- As$_7$Au$_8$O$_{32}$P in C2, pH: 7: a Pourbaix diagram (r²SCAN, with tabulated energies of ions and oxides) driving force to decompose in water at pH 7 and 1.23 V 0.22 eV per atom, share of its atoms other than O and H that dissolve or leave as gas at pH 7 and 1.23 V 50 %, volume of the solids with oxygen that it turns into at pH 7 and 1.23 V, over its own 0.0
- Al$_3$Au$_8$La$_3$ in C2/m: r²SCAN elastic constant (C46) -4.2 GPa
- Hf$_5$N$_2$ in C2/c: r²SCAN formation energy -1.2 eV per atom
- O$_{24}$RuSn$_{11}$ in Pmmm: r²SCAN magnetic moment 0.0 μB per atom
- BMg$_2$Ni$_6$ in Fm$\bar{3}$m: r²SCAN reflectance (450 nm) 50 %, reflectance (550 nm) 58 %, reflectance (633 nm) 60 %, reflectance (650 nm) 61 %
- ZnTe in F-43m, N on Te's site next to a vacancy of Te: HSE (remark: the host may rearrange around N_Te–v_Te(-1); N_Te–v_Te can rearrange into a lower defect; shallow levels aren't counted) lowest stable charge -1 e
- WC-type zirconium monotelluride: r²SCAN density 7.49 g/cm³, energy above competing phases -26 meV/atom, cohesive energy 5.02 eV/atom, states at Fermi level 0.12 per eV per atom
- N$_5$Ti$_4$ in I4/m, +5.4% shear strain between [110] and [001]: MVS density of states within about 0.2 eV of the Fermi level 0.232 states/eV per atom
- Al$_2$BiTe$_4$ in I4/m: HSE calculated band gap 1.2 eV
- Cu4Zn3 in I4/mmm: r²SCAN mean Bader charge (Cu) -0.10 e, mean Bader charge (Zn) 0.14 e
- P4/nmm SrTiN$_2$ (001)/F$\bar{4}$3m SiGe (110): r²SCAN+rVV10 work of separation 0.61 J/m², shortest distance across 3.19 Å, interface dipole -2.35 eV
- Cl$_6$Cs$_2$EuNa double perovskite: r²SCAN+rVV10 nearest neighbours (Eu–Cl) 2.67 Å, nearest neighbours (Na–Cl) 2.70 Å, nearest neighbours (Cs–Cl) 3.79 Å
- AgGa$_2$V in P4/mmm: AM05 formation energy -0.1 eV per atom
- Be$_2$SSe$_3$TeZn$_3$ in Cm: GGA-PBEsol lowest optical phonon at the zone centre (negative if imaginary) 63.61 cm⁻¹, mean electronic relative permittivity 7.000, long-wavelength refractive index (mean over directions) 2.646
- Ir$_3$MoZr$_4$ in I4/mmm: r²SCAN (remark: metallic, and in good metals electrons carry most of the heat) bulk over shear modulus 2.61, longitudinal sound speed 4.97 km/s, transverse sound speed 2.50 km/s, mean sound speed 2.81 km/s, Debye temperature 320 K, minimum lattice thermal conductivity 0.81 W/(m K)
- NiRhSn$_2$ in Pnnm: r²SCAN mean Bader charge (Ni) -0.33 e, mean Bader charge (Rh) -0.80 e, mean Bader charge (Sn) 0.57 e
- P4$_1$2$_1$2 Ti$_5$Si$_4$ (101)/Pm$\bar{3}$n Mo$_3$Si (100), fit 2: r²SCAN+rVV10 work of separation 4.15 J/m², shortest distance across 2.34 Å, contact potential 0.372 eV
- Ba$_2$CoF$_6$ in Cmce, at 300 K: r²SCAN+U frequency below which heat is carried (50%) 47 cm-1, frequency below which heat is carried (90%) 117 cm-1
- (10$\bar{1}$4)-oriented MgNZr$_2$ surface in R$\bar{3}$m, outermost layer Zr, subsurface MgN: r²SCAN work function 3.7 eV
- Cu7S4 in Pnma, (101) surface: r²SCAN surface energy 0.3 J/m²
- Ba$_2$CrO$_6$U in Fm$\bar{3}$m: GGA-PBEsol shear modulus (Hill average) 77.27 GPa, Young's modulus (Hill average) 198.8 GPa, largest spin moment on one atom 2.234 μB, Poisson's ratio (Hill average) 0.286, longitudinal speed of sound in a polycrystal 5.733 km/s, transverse speed of sound in a polycrystal 3.139 km/s
- Ag2GeS3 in Cmc21, on the r2SCAN structure: HSE calculated least direct gap 1.80 eV; vs experimental value: smallest direct gap = 2.13 eV (powder, UV-vis diffuse reflectance)
- C13H16O3 in P21: r²SCAN+rVV10 shifted to the HSE06 gap refractive index at long wavelengths 1.68, electronic permittivity 2.81, refractive index at 589 nm 1.70, birefringence at long wavelengths 0.110, birefringence at 589 nm 0.124, Abbe number 35
- CdMg$_2$Se$_3$ in Cmc2$_1$: HSEsol volume 27 Å³ per atom
- Ge$_2$LaMgPd$_2$ in P$\bar{3}$m1: r²SCAN electrons per atom (filled shells, Ge 4s) 1.5, band centre from the Fermi level (filled shells, Ge 4s) -8.78 eV, electrons per atom (filled shells, Ge 4p) 3.1, band centre from the Fermi level (filled shells, Ge 4p) -2.83 eV
- AsFO$_4$Sn in Pnma: r²SCAN vibrational free energy (50 K) 72 meV/atom, vibrational free energy (100 K) 70 meV/atom, vibrational free energy (200 K) 60 meV/atom, vibrational free energy (298 K) 42 meV/atom, vibrational free energy (600 K) -47 meV/atom, vibrational free energy (1000 K) -219 meV/atom
- ScPdAu in I4mm: r²SCAN permittivity at 633 nm (ε1) 5.0, permittivity at 633 nm (ε2) 5.3
- Cl$_6$RhSc in C2: r²SCAN+rVV10 hole density of states mass 7.2 m_e, effective density of valence states at 300 K 4.9e+20 per cm³, distance to the next valence band 0.10 eV
- GeS$_3$Sn in P2$_1$/c: r²SCAN+rVV10 calculated layer band gap 2.25 eV, calculated layer band gap with spin-orbit coupling 2.23 eV
- In$_3$Pd$_4$Y$_2$ in Cmce: r²SCAN field gradient Vzz (Y) 6.30 ×10²¹ V/m², field gradient's asymmetry (Y) 0.10
- AgAsF$_6$Se$_3$ in C2/m: r²SCAN+rVV10 hole density of states mass 4.2 m_e, effective density of valence states at 300 K 2.2e+20 per cm³, distance to the next valence band 0.04 eV
- zinc cobaltite in P2/m: HSE calculated least direct gap 3.05 eV; vs experimental value: ZnCo2O4 (Fd-3m): band gap = 1.3 eV (film, x-ray photoemission and absorption with optical spectroscopy)